First-principles data

Formula & Symmetry & System & Functional & Result & expt. \\
\hline
orthorhombic CuS3ScSn & No. 40 & - & r2SCANh+SOC & calculated E_g^dir 1.972 eV & - \\
rhombohedral Al7As3P2Sb2 & No. 160 & - & HSE06 & calculated E_g^dir 1.356 eV & - \\
Ga2Al3N5 & R3m & -3.6% biaxial strain in the (0001) plane & M06 & calculated E_g^dir 5.189 eV & Ga2Al3N5 (alloy, P63mc): band gap = 5.0 eV (film, 10 K, band-edge photoluminescence peak) \\
rhombohedral CGeSi8(11-20) surface & No. 160 & 3.7 Å slab & HSE06 & calculated E_g^dir 1.126 eV & - \\
rhombohedral CdInPTe & No. 160 & - & r2SCANh & calculated E_g^dir 0.678 eV & - \\
cubic Hf3N4 & - & - & HSE06 & calculated E_g^dir 1.925 eV & band gap = 1.8 eV (cubic (c-Hf3N4)) \\
rhombohedral CdSe3TeZn3 & No. 160 & - & PBEsol & calculated E_g^dir 0.478 eV & - \\
trigonal BiO6SbSr & No. 149 & - & LDA & calculated E_g^dir 1.982 eV & - \\
cubic double perovskite InNbO6Pb2 & - & - & GAM & calculated E_g^dir 2.681 eV & - \\
monoclinic BiSbSc2Se6 & No. 8 & shear strain of +4.5% between the [001] and [010] directions & DD-PBE0 & calculated E_g^dir 1.373 eV & - \\
monoclinic AlBiTe3 & No. 11 & constrained to the BiSbTe3 lattice & PBEsol & calculated E_g^dir 0.503 eV & - \\
GaAl4AsSb4 & R3m & -1.5% biaxial strain in the (0001) plane & HSE06 & calculated E_g^dir 0.532 eV; strain energy E_s 5.116 meV atom⁻¹; mean biaxial stress (tension positive) -1.997 GPa & - \\
orthorhombic Br2ClTl3 & No. 71 & - & r²SCAN & calculated E_g^dir 2.559 eV & - \\
Si4C3Ge & I-42m & - & HSE06 & calculated E_g^dir 0.811 eV & - \\
rhombohedral Cl6CsInK2 & No. 146 & +1% equibiaxial strain in (0001) & AM05 & calculated E_g^dir 3.896 eV & - \\
WO3 & P4/nmm & - & QSGW & calculated E_g^dir 2.369 eV & WO3 (P21/c): smallest direct gap = 3.5 eV (direct optical gap, photoelectrochemical) \\
Na3PS3 & R3m & - & r²SCAN & calculated E_g^dir 2.866 eV & - \\
rhombohedral CdPb2S5Sn2 & No. 166 & - & HISS & calculated E_g^dir 0.802 eV & - \\
trigonal Be7CdS5Se3 & No. 156 & - & sX-LDA & calculated E_g^dir 2.514 eV & - \\
tetragonal FH5Rb2Sn & No. 107 & - & HSE06 & calculated E_g^dir 3.203 eV; polycrystalline shear modulus in the Voigt-Reuss-Hill approximation 6.32 GPa; Hill-averaged Young's modulus 16.47 GPa; elastic constant C11 24.53 GPa; elastic constant C12 10.63 GPa; elastic constant C13 8.99 GPa & - \\
orthorhombic InS & No. 58 & - & DSH & calculated E_g^dir 2.398 eV & smallest direct gap = 2.58 eV (orthorhombic, single crystal, 10 K, optical absorption) \\
orthorhombic SnSr3Te4 & No. 25 & uniaxially strained by +2% along [001] & HSE06 & calculated E_g^dir 1.312 eV; strain energy E_s 1.825 meV atom⁻¹; uniaxial stress σ (positive in tension) 0.817 GPa & - \\
RbIF & - & (101) film, about 8 Å thick (on the ordered crystal's own axes), with Na for the outermost Rb & HISS & calculated E_g^dir 2.965 eV & - \\
trigonal AlGeO3(11-20) surface & No. 162 & 7.3 Å slab & r²SCAN & calculated E_g^dir 2.986 eV & - \\